First-principles data

crystal & space group & system & theory & remark & result & experimental value \\
\hline
P4/mmm FePt(001) on Amm2 BaTiO3(100) & - & - & r²SCAN+rVV10 & this method failed a lab check: work of separation & work of separation (WoS) 3.41 J/m² & - \\
Fe6 In4 Mn1 O18 Ti1 & P2_12_12, No. 18 & - & r²SCAN+U & - & stabilisation energy of non-collinear magnetic order with respect to the lowest-energy collinear order 9.0 meV per magnetic atom; energy lowering due to spin noncollinearity with the structure frozen 7.0 meV per magnetic atom; E(lowest coplanar or collinear) − E(noncoplanar) 0.0 meV per magnetic atom; energy lowering from the trial's own spin structure to the most stable one found, whether collinear or non-collinear 9.0 meV per magnetic atom; spin-spin angle θ_ij of the nearest noncollinear pair 102 degrees; net moment per magnetic atom from an unconstrained noncollinear calculation 0.39 μB & - \\
Ag1 Ba1 Ca1 Sr1 & P4mm, No. 99 & - & r²SCAN & - & Bader partial charge averaged over Ba sites 0.82 e; Bader partial charge averaged over Sr sites 0.33 e; Bader partial charge averaged over Ca sites 0.55 e; Bader partial charge averaged over Ag sites -1.69 e & - \\
Cr1 Ga4 Ge1 & C2/m, No. 12 & - & r²SCAN & - & largest atomic magnetic moment 1.50 μB; magnetic energy difference ΔE = E_other − E_FM (lowest-energy other order) -14 meV per magnetic atom & - \\
AgMgCl3 & R-3 & - & r²SCAN+rVV10 & - & compression modulus 46 GPa & - \\
monolayer CH stacked on monolayer PtTeS & - & - & r²SCAN+rVV10 & unreliable, as it has next to no gap & binding energy E_b 15.0 meV/Å^2; interlayer distance d 2.70 Å; dipole-induced potential step at the interface -0.806 eV & - \\
S1 Se1 Sn1 & C2/m, No. 12 & - & r²SCAN+rVV10 & - & calculated smallest valence-to-conduction band separation at the same k-point 0.99 eV; calculated E_g (with SOC) 0.77 eV & S1 Se1 Sn1 (alloy, P-3m1): band gap 1.59 eV (nanostructure, diffuse reflectance) \\
C2 Hf8 O1 & C2/m, No. 12 & - & r²SCAN & - & elastic stiffness constant C44 97.7 GPa; elastic stiffness constant C55 94.3 GPa; elastic stiffness constant C15 -9.0 GPa & - \\
PdP2O6 & Pmna & holes & r²SCAN+SOC & The holes are so heavy that they may hop rather than move in bands, which the calculation assumes & thermopower S with 1e+18 carriers/cm³ at 300 K 782 uV/K; thermopower S with 1e+19 carriers/cm³ at 300 K 583 uV/K; thermopower S with 1e+20 carriers/cm³ at 300 K 385 uV/K; thermopower S with 1e+21 carriers/cm³ at 300 K 187 uV/K & - \\
Al1 B1 Ga1 In1 P4 & Pm, No. 6 & - & vdW-DF2 & - & formation enthalpy -0.3 eV atom⁻¹ & - \\
crystalline HfNb on an amorphous ZrO2 substrate & - & - & r²SCAN with HSE06 band edges & a learned potential made the glass; doubtful & p-type Schottky barrier height 4.269 eV & - \\
fcc Co & - & - & r²SCAN & - & volume per atom 11 A^3/atom & volume 11.17 Å³/atom (diffraction) \\